According to r2SCAN shifted to the HSE06 gap, Al2AmCmO6 [Imm2] has a refractive index at long wavelengths of 2.06, an electronic permittivity of 4.26, a refractive index at 589 nm of 2.13, a birefringence at long wavelengths of 0.061, a birefringence at 589 nm of 0.101 and a Abbe number of 15.
At the r²SCAN level, B2 RuGa [Pm-3m, cubic] shows an energy of formation of -0.33 eV per atom. Experimentally, it has a formation enthalpy of -70.8 kJ/mol (powder, high-temperature direct synthesis calorimetry).
At the r2SCAN with HSE06 band edges level, a Mg vacancy in orthorhombic Mg8B5N10I [Imma, orthorhombic] (8i site at (0.2, 0.25, 0.03)) shows a unpaired electrons (charge -1) of 1 and a unpaired electrons (charge -2) of 0.00.
At the HSE level, the (11-20) rhombohedral LaAg2Zn surface [R-3m, rhombohedral] (t_film = 11.4 Å) (remark: doubtful: it includes the strain energy of another functional's geometry) shows a surface energy of 0.92 J/m².
At the r²SCAN level, orthorhombic ZrAl2Si [Cmcm, orthorhombic] shows an electrons per atom (filled shells, Zr 4d) of 3.4, a band centre from the Fermi level (filled shells, Zr 4d) of -2.39 eV, an electrons per atom (filled shells, Al 3p) of 2.1, a band centre from the Fermi level (filled shells, Al 3p) of -4.35 eV, an electrons per atom (filled shells, Si 3p) of 2.9 and a band centre from the Fermi level (filled shells, Si 3p) of -4.59 eV.
At the r²SCAN level, YNiSi2 [Cmcm] shows an elastic constant (C11) of 200 GPa, an elastic constant (C12) of 93.9 GPa, an elastic constant (C13) of 67.3 GPa, an elastic constant (C22) of 212 GPa, an elastic constant (C23) of 110 GPa and an elastic constant (C33) of 232 GPa.
According to r2SCAN+rVV10, Ge2Te2S [Cmc21] (remark: elastically unstable) has an elastic constant (C44) of -3.3 GPa, an elastic constant (C55) of 6.9 GPa and an elastic constant (C66) of 16.5 GPa.
At the r2SCAN+rVV10 level, Fm-3m HoS (100) covered by Fm-3m NdSe (100) shows a work of separation of 0.737 J/m², a shortest distance across of 2.96 Å and a contact potential of 0.241 eV.
At the r2SCAN with HSE06 band edges level, ZrN on top of H-terminated diamond (111) (remark: this method failed its lab check) shows an electron barrier of 4.19 eV and a hole barrier of 1.11 eV.
At the r²SCAN level, monoclinic YPd2Sn [P21/m, monoclinic] shows a mean Bader charge (Y) of 1.74 e, a mean Bader charge (Pd) of -0.90 e and a mean Bader charge (Sn) of 0.06 e.
According to r²SCAN, trigonal ordered Cd0.5Zn0.5O [P3m1, trigonal] (+0.5% axial strain in the [1-100] direction) has a mean transverse strain of -0.182 %.
According to r²SCAN, tetragonal SrAu2Si2 [I4/mmm, tetragonal] has a nearest neighbours (Au–Si) of 2.52 Å and a nearest neighbours (Sr–Si) of 3.43 Å.
According to r2SCAN+rVV10, IrTeSe [P3m1] has a reflectance (450 nm) of 43 %, a reflectance (550 nm) of 39 %, a reflectance (633 nm) of 39 % and a reflectance (650 nm) of 42 %.
According to r2SCAN+U, MgMnInO4 [P4122] (at 300 K) has a frequency below which heat is carried (50%) of 65 cm-1 and a frequency below which heat is carried (90%) of 162 cm-1.
According to r²SCAN, tetragonal BaSr8 [I4/mmm, tetragonal] has a hydrostatic bulk modulus of 11.6 GPa.
At the r2SCAN+rVV10 level, PtTa2S3Se3 [P3m1] shows a density of 7.842 g/cm³, a mean distance to the nearest neighbour of 2.486 Å, a lattice constant a of 3.492 Å, a lattice constant c of 17.84 Å and a mean distance from the Ta site to its 6 nearest neighbours of 2.543 Å.